First-principles data

DFT-r2SCAN predicts that FeCo14Ge (P4/mmm) has a shear modulus of 77 GPa and a Young's modulus E of 205 GPa. DFT-r2SCAN predicts that In2NSb (P3m1) (on the lattice of In2NAs) has a wavenumber of the lowest-lying optical phonon at the Brillouin zone centre (negative if imaginary) of -27.46 cm^-1. DFT-HSE06 gives HfNb3O8 (R-3m) (-2% biaxial strain in the (0001) plane) a mean density of states in a window of roughly ±0.4 eV centred on E_F of 0.719 states/eV per atom. r²SCAN with HSE06's shift predicts that Al0.56Si0.16Y0.16B0.12O1.58 glass (remark: a learned potential made the glass) has a calculated Tauc optical gap of 6.309 eV and a RI at 633 nm of 1.695. DFT-r2SCAN predicts that VW14Mo (Cmmm) has a mean Bader effective charge Q_B of V of 0.88 e, a mean Bader effective charge Q_B of W of -0.07 e and a mean Bader effective charge Q_B of Mo of 0.08 e. DFT-r2SCAN predicts that Ni5Si3 (P6_3/mcm) has an incompressibility of 188 GPa. a hybrid's calculation of manganese's light (HSE06 ΔSCF on r²SCAN+U's structure, scaled to measurement) predicts that magnesium sulphate (I4_1/amd) has an E_em(Mn²⁺) of 2.55 eV. r²SCAN+rVV10 gives C17H13N3O (P-1) a ΔE_hull of 275 meV/atom, an atomisation energy per atom of 5.22 eV per atom and a mass density of 1.39 g/cc. DFT-r2SCAN gives SrPtZn6 (P4/mmm) a D(E_F) with spin-orbit interaction of 0.46 per eV per atom. DFT-r2SCAN gives PbGe2O6 (P-31m) a m_h* (ab plane) of 12 m_e and a c-axis hole mass m_h,c of 1.6 m_e. DFT-r2SCAN gives chalcopyrite-type LiPN2 a calculated bandgap energy of 4.33 eV. DFT-r2SCAN gives Ti2Ga3 (P4/m) a bare plasma frequency ω_pl of 3.59 eV, an RMS Fermi velocity of 3.87 ×10⁵ m/s, a product of electrical resistivity ρ and carrier mean free path λ of 15.8 ×10⁻¹⁶ Ω m², an ω_p,min of 2.93 eV, a max. plasma freq. of 3.88 eV and a ρλ product along the best axis of 14.5 ×10⁻¹⁶ Ω m².